Computed values

PBEsol+DMFT at 600 K with J = 0.47 eV, paramagnetic gives LaNiO3 (space group Pm-3m) (j: 0.47, double counting: following, kelvin: 600) a charge gap of the paramagnetic DMFT solution of 0.0 eV, a correlation-induced mass enhancement calculated with DMFT of 1.8, a γ per formula unit (DMFT) of 5.5 mJ/(mol K²), a maximum single-axis long-lived local moment of the paramagnetic phase from DMFT of 0.3 μ_B and a largest instantaneous local magnetic moment along one axis from DMFT of 1.21 μ_B. When LaNiO3 (R-3c) is measured, the Sommerfeld coefficient is 11.7 mJ/(mol K²) (on a single crystal). When LaNiO3 (phase not stated) is measured, the band gap is 0 eV (metallic, no gap). PBEsol+DMFT at 600 K with a fixed double counting, paramagnetic gives ScCo2 (space group No. 194) (double counting: fixed, kelvin: 600) a charge gap of the paramagnetic DMFT solution of 0.0 eV, a correlation-induced mass enhancement calculated with DMFT of 1.6, a γ per formula unit (DMFT) of 11.3 mJ/(mol K²), a maximum single-axis long-lived local moment of the paramagnetic phase from DMFT of 0.4 μ_B and a largest instantaneous local magnetic moment along one axis from DMFT of 1.50 μ_B. In experiments on ScCo2 (MgCu2 type, Fd-3m), the band gap is 0 eV (a metal, no gap) and the Sommerfeld coefficient is 24.39 mJ/(mol K²). PBEsol+DMFT at 600 K with a fixed double counting, paramagnetic predicts that ThCr2Si2-type KNi2Se2 (double counting: fixed, kelvin: 600) has a charge gap of the paramagnetic DMFT solution of 0.0 eV, a correlation-induced mass enhancement calculated with DMFT of 1.9, a γ per formula unit (DMFT) of 27.2 mJ/(mol K²), a maximum single-axis long-lived local moment of the paramagnetic phase from DMFT of 0.3 μ_B and a largest instantaneous local magnetic moment along one axis from DMFT of 1.07 μ_B. In experiments on KNi2Se2 (I4/mmm), the band gap is 0 eV (a metal, no gap) and the Sommerfeld coefficient is 44 mJ/(mol K²) (with a mass enhanced only at low temperatures, from 2 to 10 K, by heat capacity, on a powder).